Compound & Space group & System & Theory & Remark & Result & experiment \\
\hline
I4/mmm WSi$_{2}$(001)/P4mm BaTiO$_{3}$(100) interface & - & - & r2SCAN+rVV10 with HSE06 band edges & this method failed a lab check: a barrier's change between two metals on one substrate & Schottky barrier height for electrons -0.0241 eV; Schottky barrier height for holes 3.31 eV & - \\
InBiFr2I6 & Fm-3m & - & r2SCAN+rVV10 & - & volume 48 A^3/atom & - \\
In10Sn4Bi & I4/m & Ag substituting for In (8-fold site), 1 in 20 & DFT (PBEsol) & - & electronic density of states near the Fermi level (within about 0.4 eV) 0.376 states/eV per atom & - \\
Cu$_{2}$BiSbS$_{2}$F$_{4}$ & Amm2 & - & PET-MAD-S 1.6 (machine-learned potential) & - & frequency of the highest optical mode at Γ in the computed cell 437.2 cm-1 & - \\
amorphous Ba34Zr8Te58 oxide & - & - & r2SCAN+rVV10 & a learned potential made the glass & electronic dielectric constant 3.73; static relative permittivity 16.6 & - \\
HfTiSi & Pnma & Ti$_\text{i}^{×}$ defect, 24-atom supercell & DFT-LDA & - & electronic density of states near the Fermi level (within about 0.4 eV) 0.907 states/eV per atom & - \\
V$_{2}$WNb$_{2}$ & R$\bar{3}$m & - & SCAN & - & electronic density of states near the Fermi level (within about 0.2 eV) 1.259 states/eV per atom & - \\
Sr$_{2}$VF$_{6}$ & P2$_{1}$/c & - & hybrid DFT (HSE06) & - & calculated E$_{g}$ (direct) 3.81 eV & - \\
Na$_{2}$SrMnI$_{6}$ & R3 & - & r2SCAN+U+rVV10 & - & electron effective mass m* 4.40 m₀ & - \\
BaSnS$_{3}$ & Pnma & holes & HSE06 + spin-orbit coupling & - & highest power factor normalised by the relaxation time at 300 K 14 ×10¹⁰ W/(m K² s); highest power factor normalised by the relaxation time at 600 K 26 ×10¹⁰ W/(m K² s); highest power factor normalised by the relaxation time at 900 K 35 ×10¹⁰ W/(m K² s) & - \\
LiSr$_{2}$OsN$_{4}$ & P2$_{1}$/m & - & DFT (r2SCAN) & - & E_above_hull 0.0 meV/atom; E$_{coh}$ per atom 4.74 eV/atom; density ρ 6.00 g/cc; ΔH$_{f}$ (incl. SOC) -0.685 eV/atom & - \\
NbO2 & I41/a & - & DFT (r2SCAN) & without LO-TO splitting & top zone-centre optical mode 768 cm-1 & - \\
SrZrRh$_{2}$ & P4/mmm & - & DFT (r2SCAN) & - & mean imaginary dielectric constant ε₂ due to interband transitions at wavelengths of 800 to 2500 nm 37 & - \\
MnFe6Ga & P-6m2 & neutral Fe vacancy (site 1 of 2), 24-atom cell, from the pure elements & DFT (r2SCAN) & doubtful: it includes the strain energy of another functional's geometry & formation energy E$_{f}$ 0.6 eV & - \\
W$_{2}$FeB$_{2}$ & P4/mbm & (100) slab, top layer half a plane of Fe, then B & DFT (r2SCAN) & - & isotropic part of the surface stress tensor (positive for tension) 3.4 N/m & - \\
hcp rhenium & - & - & B3LYP & - & C33 681 GPa; C44 127 GPa; C66 201 GPa & C33 683 GPa (hexagonal, single crystal, 298 K), C44 162.5 GPa (single crystal, 300 K), C66 171.4 GPa (hexagonal, single crystal, 298 K) \\
CdHg$_{2}$Cu$_{2}$Te$_{5}$ & R3m & - & DFT (PBEsol) & without LO-TO splitting & top zone-centre optical mode 173 cm-1 & - \\
Ba$_{2}$Mg$_{4}$ZnGa$_{3}$ & P$\bar{4}$m2 & - & DFT (r2SCAN) & - & D(E$_{F}$) 0.68 per eV per atom & - \\
zinc tetrafluoroborate & C2/m & - & r2SCAN + spin-orbit coupling & - & E$_{g}$ (r2SCAN+SOC) 7.29 eV & - \\
Ca$_{2}$FeNbO$_{6}$ & P2$_{1}$/c & - & DFT (r2SCAN) & - & enthalpy of formation -2.9 eV/atom & - \\
beta-indium monoselenide & - & - & r2SCAN+rVV10 & - & indium 5s occupation number per atom 1.1; occupied In 5s band center relative to the valence band maximum -5.64 eV; indium 5p occupation number per atom 1.7; selenium 4p occupation number per atom 4.5; occupied Se 4p band center relative to the valence band maximum -2.80 eV & - \\
lead sesquioxide & Pnma & - & DFT (r2SCAN) & - & E_above_hull 59 meV/atom; E$_{coh}$ per atom 3.88 eV/atom; density ρ 10.24 g/cc; ΔH$_{f}$ (incl. SOC) -0.930 eV/atom & Pb2O3 (P21/c): formation enthalpy -491.7 kJ/mol, or -1.019 eV/atom (298 K); Pb2O3 (monoclinic, P21/c): density 10.05 g/cm³ \\
magnesium oxide & P4$_{2}$/mnm & -1.5% axial strain along [110] at fixed cross-section & rigid-ion Morse (force field) & - & E$_{strained}$ − E$_{unstrained}$ 1.318 meV/atom; σ$_{uniaxial}$ (tensile > 0) -2.236 GPa & - \\
Ti5NiN & Fd-3m & - & DFT (r2SCAN) & - & volume 14 A^3/atom & - \\
P41212 MgAs4(101) on P42/mnm GeO2(100) & - & - & r2SCAN+rVV10 & - & W$_{sep}$ 0.582 J/m^2; shortest film–substrate distance 2.05 angstrom; interfacial dipole -0.865 eV & - \\
C$_{5}$H$_{3}$Br$_{2}$HgI$_{2}$N & C2/c & - & r2SCAN+rVV10 & - & E_above_hull 278 meV/atom; E$_{coh}$ per atom 4.08 eV/atom; density ρ 4.12 g/cc; ΔH$_{f}$ (incl. SOC) -0.013 eV/atom & - \\
IrSb2 & P21/c & at 600 K & DFT (r2SCAN) & - & κ$_{L}$ along a in a single 100 nm grain 5.0 W/(m K); lattice thermal conductivity κ$_{L}$ of an individual 100 nm crystallite along the b axis 5.8 W/(m K); intragrain lattice thermal conductivity along c for a grain size of 100 nm 5.5 W/(m K) & - \\
monoclinic ZrO2 & P21/c & Ta on Zr's site next to a vacancy of Zr & hybrid DFT (HSE06) & shallow levels aren't counted & most negative stable charge state -3 e & - \\
TiMnRhAl & I-4m2 & - & DFT (r2SCAN) & - & Néel temperature 449 K; mean-field transition temperature T$_{MF}$ 585 K; Curie-Weiss temperature θ$_{CW}$ -660 K; magnon band width 109 meV; spin-wave velocity v$_{sw}$ (maximum) 42 km s⁻¹ & - \\
C$_{16}$H$_{8}$F$_{4}$N$_{2}$S$_{2}$ & P2$_{1}$/c & - & r2SCAN+rVV10 with HSE06 band edges & - & p-type doping limit above the VBM 1.20 eV; E$_{C}$ − E$_{F}$ at the n-type dopability limit 1.18 eV & - \\
Ti3V3Ir2 & Pmm2 & - & DFT (r2SCAN) & - & minimum V–V interatomic distance 2.40 angstrom; nearest-neighbour Ti–V distance 2.41 angstrom; minimum Ti–Ti interatomic distance 2.45 angstrom; nearest-neighbour V–Ir distance 2.69 angstrom; nearest-neighbour Ti–Ir distance 2.70 angstrom & - \\
Y$_{2}$CrAuC & P4/mmm & - & DFT (r2SCAN) & - & saturation magnetic polarisation J$_{s}$ 0.31 T; DOS spin polarization at E$_{F}$ 24 % & - \\